With r2SCAN + spin-orbit coupling, we obtain for holes in SrSnSi3O9 in P-6c2 a maximum PF/τ at 300 K of 12 ×10¹⁰ W/(m K² s), a maximum PF/τ at 600 K of 18 ×10¹⁰ W/(m K² s) and a maximum PF/τ at 900 K of 20 ×10¹⁰ W/(m K² s).

With r²SCAN, we obtain for orthorhombic Mg(OH)F in No. 62 a c_v at 298 K of 1.10 J/(g K).

With r²SCAN, we obtain for kesterite-type Cu2MgSnSe4 (remark: without LO-TO splitting) a highest optical phonon frequency at Γ of 285 1/cm.

Calculations on monoclinic Sr3PdGa3 in No. 12 with r²SCAN yield an average volume per atom of 27.6 Å3/atom.

With r²SCAN, we obtain for rhombohedral Na3VO3S in No. 161 a c_v at 298 K of 0.821 J/(g K).

With PBEsol, we obtain for hexagonal BaSe in No. 194 an average volume per atom of 34.7 Å3/atom. Experimentally, BaSe (Fm-3m) has a volume of 35.94 Å³/atom (diffraction).

Calculations on Li11Nb12O36 in P1 with HSE06 yield a computed minimum direct energy gap of 2.54 eV.

Calculations on perovskite SmMnO3 with r2SCAN+U yield a K_0 of 164 GPa. When SmMnO3 (Pnma) is measured, the bulk modulus is 149 GPa (orthorhombic perovskite, 300 K, synchrotron powder XRD in diamond anvil cell).

With r²SCAN, we obtain for orthorhombic SrHfO3 in No. 62 a Hf quadrupolar coupling constant C_Q (absolute value) of 205 MHz and a highest Hf NQR frequency of 43.1 MHz.

Calculations on monoclinic B3O3N in No. 8 with HSE06 yield a computed energy band gap of 6.92 eV.

With r²SCAN, we obtain for hexagonal Zr6PdAs2 in No. 189 (remark: metallic, and in good metals electrons carry most of the heat) a bulk/shear modulus ratio of 1.97, a speed of longitudinal sound waves of 5.43 km/s, a speed of sound (transverse waves) of 2.99 km/s, a Debye sound velocity v_D of 3.33 km/s, a Debye characteristic temperature of 365 K and a minimal lattice thermal conductivity (k_min) of 0.86 W m⁻¹ K⁻¹.

Calculations on amorphous Ge24Si16Sb15Te45 with r2SCAN with HSE06's shift (remark: a learned potential made the glass) yield a refractive index (1550 nm) of 4.236.

With M06, we obtain for monoclinic Sr5MgS6 in No. 12 (on the lattice of Ca5MgS6) a computed energy band gap of 4.00 eV.

Calculations on tetragonal Sr3Cu2O7 in No. 139 with r²SCAN yield an imaginary dielectric function ε_2 (interband only) at 3 eV of 4.9 and an imaginary dielectric function ε_2 (interband only) at 5 eV of 0.36.

With r2SCAN+rVV10 with HSE06 band edges, we obtain for a C vacancy defect (Vac_C) in triclinic C3H4BN2Cl3 in No. 2 (site 2i at 0.3 0.74 0.8, in equilibrium with the phases into which the crystal would decompose) an E_f(q = 0, E_F = E_VBM) of 1.30 eV, an E_f(q = -1, E_F = E_VBM) of 4.81 eV and an E_f(q = -2, E_F = E_VBM) of 10.18 eV.

Calculations on orthorhombic YAl in No. 63 with r²SCAN yield an rms vibrational amplitude of yttrium along a single axis at T = 0 K of 0.042 angstrom and an rms vibrational amplitude of aluminum along a single axis at T = 0 K of 0.055 angstrom.

Calculations on Li2MnTi2S6 in C2/m with r²SCAN yield a Mn quadrupolar coupling constant C_Q (absolute value) of 11.7 MHz, a highest Mn NQR frequency of 3.14 MHz, a V_zz at the Ti nucleus of -0.85 ×10²¹ V/m², an asymmetry parameter η of the Ti EFG tensor of 0.68, a Ti quadrupolar coupling constant C_Q (absolute value) of 5.06 MHz and a highest Ti NQR frequency of 1.03 MHz.

Calculations on rhombohedral TlScGa2Br6 in No. 146 with r2SCAN+rVV10 yield a m_e* of 2.90 m₀.

With HSE06, we obtain for monoclinic MnIn(BF4)F2 in No. 5 a computed energy band gap of 4.34 eV.

Calculations on the (101) surface of stannite-type Cu2HgSnS4 (terminated by half a layer of Hg over S) with r²SCAN yield an E_surf of 0.46 J/m².

With r²SCAN, we obtain for hexagonal Sc3Pd5In in No. 193 a width of the hyperbolic region of 0.00 eV and a mean imaginary dielectric constant ε₂ due to interband transitions at wavelengths of 800 to 2500 nm of 42.

With r2SCAN with HSE06 band edges, we obtain for N on O's site in Al2GeO4F2 in Pnma (site 4c at 0.25 0.25 0.96) (remark: further charges may be stable) a charge-state transition level (−/0) referenced to the VBM of 3.36 eV and a charge-state transition level (−/0) under the CBM of 3.11 eV.

Calculations on tetragonal Ba2HfSe2S2 in No. 139 with HSE06 + spin-orbit coupling yield an undoped electrical conductivity over relaxation time at 600 K of 3.4e-05 ×10¹⁸ per Ω m s and an undoped electrical conductivity over relaxation time at 900 K of 0.0042 ×10¹⁸ per Ω m s.

Calculations on monoclinic Na2Pa2USe6 in No. 12 with r2SCAN+rVV10 yield an average volume per atom of 27.8 Å3/atom.